Spin-wave stiffness, by material and method

CrGeTe3 (R-3): calculated: r2SCAN+rVV10 fit to orders 102 meV Å²; r2SCAN+rVV10 102 meV Å² | expt.: 38 meV Å² (spin stiffness, give or take 7, a mean over directions, at low temperatures, from magnetisation by Bloch's law, on single crystals)
CrSiTe3 (R-3): calculated: r2SCAN+rVV10 86 meV Å² | expt.: 20 meV Å² (spin stiffness, give or take 3, a mean over directions, at low temperatures, from magnetisation by Bloch's law, on single crystals)
spinel CdCr2Se4 (Fd-3m): calculated: r2SCAN+rVV10 fit to orders 70 meV Å²; r²SCAN 77 meV Å² | expt.: 33.5 meV Å² (spin stiffness, from 0.35 to 5 K, from the magnons' heat capacity, on a polycrystal)